Calculated properties

formula; symmetry; case; method; remark; result; experimental value
In3PTe2; R3m; -; r2SCAN; -; calculated E_gap 0.9 eV; -
trigonal HfPdS4; P-3m1, trigonal; -; optB86b-vdW; -; mean atomic volume 20 Å³ per atom; -
rhombohedral ScTbCl6; R-3, rhombohedral; -; r²SCAN+rVV10; -; "theoretical density 3.38 g cm⁻³; decomposition energy ΔEd (compound minus competing phases) 43 meV per atom"; -
hexagonal TaKN2; P63/mmc, hexagonal; -; HSE06; -; calculated min. direct gap 2.95 eV; TaKN2 (Pbca): band gap 2.5 eV (powder, diffuse reflectance)
monoclinic TiLaBO5; P21/c, monoclinic; no spin; r2SCAN; -; E_form -3.3 eV/atom; -
orthorhombic Al2RuTh; Cmcm, orthorhombic; -; PBE; -; E_form -0.6 eV/atom; -
In3AlF6; Pnnm; -; r²SCAN with independent particles and HSE06's gap, at long wavelengths; -; "long-wavelength birefringence in the independent-particle approximation 1.179; index of refraction n(λ → ∞) at the independent-particle level 2.38"; -
tetragonal Pd2SrAs2; P4/mmm, tetragonal; -; r2SCAN; -; magnetic moment 0.0 μ_B/atom; -
Li4Zn3Si; P-6m2; -; r²SCAN+rVV10; -; magnetic moment 0.0 μ_B/atom; -
cubic Tc2TiSc; Fm-3m, cubic; -; PBEsol; -; mean atomic volume 15 Å³ per atom; -
tetragonal AlAsO4; I41md, tetragonal; -; HSE06; -; magnetic moment 0.0 μ_B/atom; -
rhombohedral GaCuS2; R-3m, rhombohedral; -; WC; doubtful: it includes the strain energy of another functional's geometry; E_form -0.4 eV/atom; -